Computed values

| Formula | Space group | System | Method | Remark | Result | experimental value |
|---|---|---|---|---|---|---|
| Fe$_{2}$Ba$_{2}$OSe$_{2}$F$_{2}$ | I4/mmm, tetragonal | - | r²SCAN | - | average spin moment m$_{s}$ per Fe site including the moments it induces 4 μ_B | - |
| orthorhombic Sr2Si | Pnma | - | r²SCAN | - | V/N 33 Å^3/atom | volume 33.35 Å³/atom (diffraction) |
| TiHfBS | R3m, rhombohedral | - | r²SCAN | - | E$_{form}$ -1.2 eV/atom | - |
| LiBaTeF | P4/nmm | - | GGA-PBEsol | - | E$_{form}$ -2.3 eV/atom | - |
| Pd$_{2}$NiI$_{6}$ | C2/m, monoclinic | - | r²SCAN+U+rVV10 | - | density of states at the Fermi level 0.082 per eV per atom | - |
| rhombohedral Zn$_{3}$B$_{7}$O$_{13}$Cl boracite | - | - | r²SCAN | - | Cl quadrupolar coupling constant C$_{Q}$ (absolute value) 5.11 MHz; highest NQR transition frequency for Cl 2.56 MHz | - |
| Sc6RhAg | I4/mmm | - | r²SCAN | - | number of electrons in occupied 3d states per Sc atom 1.8; occupied Sc 3d band center relative to the Fermi level -1.24 eV; number of electrons in occupied 4d states per Rh atom 8.5; occupied Rh 4d band center relative to the Fermi level -2.64 eV; number of electrons in occupied 4d states per Ag atom 9.7; occupied Ag 4d band center relative to the Fermi level -5.71 eV | - |
| Hg4CdF12 | I4/mmm | - | r²SCAN | - | real part of the dielectric constant at a wavelength of 633 nm 1.7; ε$_{2}$ at 633 nm 0.64 | - |
| alpha-Li$_{3}$BN$_{2}$ | - | - | optB86b-vdW | - | theoretical density 1.77 g/cm³; E$_{hull}$ (compound itself excluded from the hull) -184 meV atom⁻¹ | Li3BN2 (α, tetragonal, P42212): density 1.75 g/cm³ (experimental density) |
| RuAl(110) in contact with Re-terminated ReB$_{2}$(0001) (rhenium diboride type) | - | - | r²SCAN+rVV10 | - | work of separation 4.92 J m⁻²; effective work of adhesion min(W$_{sep}$, 2γ_metal) 4.92 J m⁻²; equilibrium contact angle 35 deg; film–substrate separation 2.25 angstrom | - |
| Ta$_{2}$LuYN$_{4}$ | P-6m2, hexagonal | superlattice, 2/2 stacking | MACE-MPA-0 (machine-learned potential) | - | E$_{form}$ -1.6 eV/atom | - |
| wolframite InTaO4 | P2/c | O vacancy, site 4g at 0.24 0.12 0.6 | r²SCAN with HSE06 band edges | further charges may be stable | ZPL energy for hole capture by the 0 charge state 3.22 eV; E$_{rel}$ (h⁺ capture at q = 0) 1.17 eV; mean energy of the phonons coupled to hole capture by a centre of charge 0 48 meV; lower bound on the Huang–Rhys factor S for hole capture in charge state 0 24.5; classical energy barrier for hole capture by multiphonon emission at charge 0 0.90 eV; vertical emission energy for radiative hole capture by the 0 state 2.05 eV | - |
| double perovskite OsFeCa$_{2}$O$_{6}$ | P2$_{1}$/c, monoclinic | - | r²SCAN+U | - | J$_{s}$ 0.20 T | - |
| SnHg$_{2}$Rb$_{2}$Br$_{8}$ | C2/m, monoclinic | - | r²SCAN+rVV10 | - | Bader volume averaged over Rb sites 28.4 Å³; Bader volume averaged over Hg sites 25.5 Å³; Bader volume averaged over Sn sites 23.7 Å³; Bader volume averaged over Br sites 37.9 Å³ | - |
| Sr$_{5}$P$_{8}$ | C2/m, monoclinic | - | r²SCAN+rVV10 | - | bulk modulus B$_{0}$ 51 GPa | - |
| Cs$_{3}$BAs$_{2}$ | C2/c, monoclinic | electrons | HSE06 with spin–orbit coupling | - | Seebeck coefficient S at T = 600 K and doping concentration 1e+18 cm⁻³ -613 uV/K; Seebeck coefficient S at T = 600 K and doping concentration 1e+19 cm⁻³ -416 uV/K; Seebeck coefficient S at T = 600 K and doping concentration 1e+20 cm⁻³ -227 uV/K; Seebeck coefficient S at T = 600 K and doping concentration 1e+21 cm⁻³ -69 uV/K | - |
| amorphous Hf55Zr29Si16 oxide | - | - | r²SCAN+rVV10 | a learned potential made the glass; this method failed its lab check; its conductivities tend to be low | 600 K thermal conductivity by the Allen-Feldman (AF) method 0.979 W/(m K) | - |
| CaBa$_{2}$ | R-3m, rhombohedral | - | r²SCAN | - | reflectance at 450 nm 62 %; reflectance at 550 nm 56 %; reflectance at 633 nm 59 %; reflectance at 650 nm 60 % | - |
| Sr2LaAu | Amm2 | - | r²SCAN | - | crystal binding energy relative to isolated atoms 3.11 eV/atom; theoretical density 5.01 g/cm³; spin-orbit-corrected formation energy per atom -0.382 eV/atom | - |
| La$_{2}$Te$_{4}$SeS | Amm2, orthorhombic | at T = 600 K | r²SCAN+rVV10 | metallic, and in good metals electrons carry most of the heat; the lattice part leaves out scattering by electrons, so may be too high | κ$_{lat}$ 1.6 W/(m K); k$_{L}$ (no isotope scattering) 1.6 W/(m K); lattice contribution to the thermal conductivity with 100 nm grains 1.5 W/(m K); lattice thermal diffusivity 1.2 mm²/s; volumetric specific heat at constant volume 1.40 MJ/(m³ K); heat-capacity-weighted mean anharmonic linewidth relative to frequency (%) 3.8 | - |
| Ti$_{7}$ZrBa$_{8}$O$_{24}$ | I4mm, tetragonal | O vacancy diffusion, ion charge: -2, path: the easiest that leads in all three directions | r²SCAN on a learned potential's paths | - | 3D migration barrier 0.80 eV | - |
| Ge$_{2}$TeI$_{2}$ | R-3m, rhombohedral | - | r²SCAN+rVV10 | - | electron density-of-states effective mass 2.1 m₀; 300 K effective density of conduction-band states N$_{C}$ 7.7e+19 cm^-3; energy of the next conduction band above the lowest one 0.00 eV; hole effective mass m$_{p}$* 0.38 m₀; valence band DOS mass 0.40 m₀; effective DOS N$_{v}$ (T = 300 K) 6.4e+18 cm^-3 | - |
| AlPtFe | Cmcm, orthorhombic | - | r²SCAN | - | imaginary part of the interband dielectric function at 0.5 eV 34; imaginary part of the interband dielectric function at 0.75 eV 29; imaginary part of the interband dielectric function at 1 eV 28; imaginary part of the interband dielectric function at 1.25 eV 26; imaginary part of the interband dielectric function at 1.5 eV 25; imaginary part of the interband dielectric function at 2 eV 17 | - |
| La2SnS5 | Pbam | interstitial S, in the growth that favours it most | r²SCAN with HSE06 band edges | further charges may be stable | defect formation energy E^f for a mid-gap Fermi level 2.07 eV | - |